Task: estimate the HSE06 result for Bi3FeO7 (P21).
Answer: theoretical least direct gap 1.48 eV

Task: estimate the HSE06 result for C₁₈H₁₀O₄ (P1̄).
Answer: theoretical least direct gap 2.14 eV and theoretical band gap with spin-orbit coupling 1.97 eV

Task: estimate the HSE06 result for NaGaTe₂ (I4/mcm).
Answer: theoretical least direct gap 1.03 eV

Q: What does HSE06 give for BaYbCo₄O₇ (Cc)?
A: The theoretical least direct gap is 2.00 eV.

Experimentally, Na2In2GeSe6 (Cc) has a band gap of 2.47 eV (monoclinic) and a band gap of 2.47 eV (powder, UV-vis-NIR diffuse reflectance).
Task: estimate the HSE06 result for Na2In2GeSe6 (Cc).
Answer: theoretical least direct gap 2.39 eV and theoretical band gap with spin-orbit coupling 2.33 eV

Task: estimate the r²SCAN+U result for Na2CuCrF7 (Pnma).
Answer: theoretical least direct gap 1.17 eV

Task: estimate the HSE06 result for Hg₃VTe₂F₆ (C2/m).
Answer: theoretical least direct gap 3.10 eV and theoretical band gap with spin-orbit coupling 3.06 eV

Task: estimate the HSE06 result for Cs₂BiSb₂ (Fmmm).
Answer: theoretical least direct gap 0.44 eV

Q: What does HSE06 give for KLiGdF₅ (P2₁/c)?
A: The theoretical least direct gap is 9.28 eV.

Task: estimate the r²SCAN+rVV10 result for NaAlGeSe3 (P21/m).
Answer: theoretical least direct gap 1.50 eV

When BaMnO3 (β, hexagonal, P63/mmc) is measured, the density is 6.07 g/cm³ (pycnometry).
Q: What does HSE06 give for BaMnO3 (P63cm)?
A: The theoretical least direct gap is 4.13 eV, the density is 5.78 g/cm³ and the energy above competing phases is -27 meV/atom.

Q: What does HSE06 give for Ca₄N₂Se (Cmcm)?
A: The theoretical least direct gap is 1.90 eV and the theoretical band gap with spin-orbit coupling is 1.75 eV.

Q: What does HSE06 give for Rb5NpO5 (C2/m)?
A: The theoretical least direct gap is 0.14 eV.

Q: What does HSE06 give for AgIn₂AsSe₂ (I4̄m2)?
A: The theoretical least direct gap is 0.54 eV, the theoretical band gap with spin-orbit coupling is 0.45 eV, the density is 5.57 g/cm³ and the energy above competing phases is 10 meV/atom.

Experiment gives PbSe (Fm-3m) a smallest direct gap of 0.29 eV (rocksalt, 300 K) and a density of 8.15 g/cm³ (300 K).
Task: estimate the HSEsol result for rock-salt PbSe (Fm-3m).
Answer: theoretical least direct gap 0.55 eV, density 8.39 g/cm³ and energy above competing phases -320 meV/atom

Task: estimate the HSE06 result for KNO2 (P21/c).
Answer: theoretical least direct gap 4.56 eV and theoretical band gap with spin-orbit coupling 4.49 eV

Task: estimate the r²SCAN+rVV10 result for Rb₃Y₃TiSe₈ (R3̄m).
Answer: theoretical least direct gap 1.12 eV

Task: estimate the HSE06 result for RbTlBeCl4 (P21/m).
Answer: theoretical least direct gap 5.84 eV, theoretical band gap with spin-orbit coupling 5.34 eV and theoretical least direct gap with spin-orbit coupling 5.38 eV

Q: What does HSE06 give for Bi₂AmO₄I (P4/mmm)?
A: The theoretical least direct gap is 1.71 eV.

Task: estimate the HSE06 result for InAl(BO₃)₂ (R3̄).
Answer: theoretical least direct gap 6.10 eV, theoretical band gap with spin-orbit coupling 6.04 eV, density 4.73 g/cm³ and energy above competing phases 7 meV/atom

Task: estimate the HSE06 result for TlAc₂PuO₈ (P2/m).
Answer: theoretical least direct gap 2.87 eV

Task: estimate the HSE06 result for BaAuP (P2₁3).
Answer: theoretical least direct gap 1.25 eV, theoretical band gap with spin-orbit coupling 0.90 eV and theoretical least direct gap with spin-orbit coupling 1.06 eV

Q: What does GW (G0W0 from r²SCAN) give for PdGeS3 (C2/m)?
A: The theoretical least direct gap is 2.56 eV, the quasiparticle weight at valence top is 0.74, the quasiparticle weight at conduction bottom is 0.76, the theoretical band gap with spin-orbit coupling is 2.25 eV and the theoretical least direct gap with spin-orbit coupling is 2.56 eV.

In the lab, Na2SnO3 (C2/c) shows a band gap of 4.2 eV (powder, diffuse reflectance at room temperature).
Task: estimate the HSE06 result for Na₂SnO₃ (C2/m).
Answer: theoretical least direct gap 4.50 eV, theoretical band gap with spin-orbit coupling 4.39 eV and theoretical least direct gap with spin-orbit coupling 4.49 eV

Task: estimate the HSE06 result for ScInTe₃ (Cmc2₁).
Answer: theoretical least direct gap 1.43 eV, theoretical band gap with spin-orbit coupling 1.02 eV, density 5.12 g/cm³ and energy above competing phases 12 meV/atom

Q: What does HSE06 give for CrTiNbO₆ (P312)?
A: The theoretical least direct gap is 3.33 eV.

Q: What does HSE06 give for TlBS₃ (Cc)?
A: The theoretical least direct gap is 3.00 eV, the theoretical band gap with spin-orbit coupling is 2.42 eV and the theoretical least direct gap with spin-orbit coupling is 2.85 eV.

Measurements on BaCrO4 (Pnma) find a band gap of 2.63 eV (powder, UV-visible diffuse reflectance).
Q: What does HSE06+D3 give for BaCrO4 (Pnma)?
A: The theoretical least direct gap is 4.58 eV.

Task: estimate the HSE06 result for C₁₄H₁₂N₂NiO₄ (P2₁/c).
Answer: theoretical least direct gap 3.23 eV and theoretical band gap with spin-orbit coupling 3.22 eV

When Y3Ga5O12 (Ia-3d) is measured, the band gap is 6.6 eV (garnet, 298 K) and the optical gap is 5.5 eV (295 K, absorption onset).
Q: What does HSE06 give for Y₃Ga₅O₁₂ garnet?
A: The theoretical least direct gap is 5.35 eV and the theoretical band gap with spin-orbit coupling is 5.34 eV.

Task: estimate the HSE06 result for NbOCl3 (P-421m).
Answer: theoretical least direct gap 4.14 eV and theoretical band gap with spin-orbit coupling 4.05 eV

Q: What does HSE06 give for Cs₃Tb₂YTe₆ (C2/m) (remark: 4f levels left out)?
A: The theoretical least direct gap is 2.54 eV, the theoretical band gap with spin-orbit coupling is 1.60 eV and the theoretical least direct gap with spin-orbit coupling is 2.41 eV.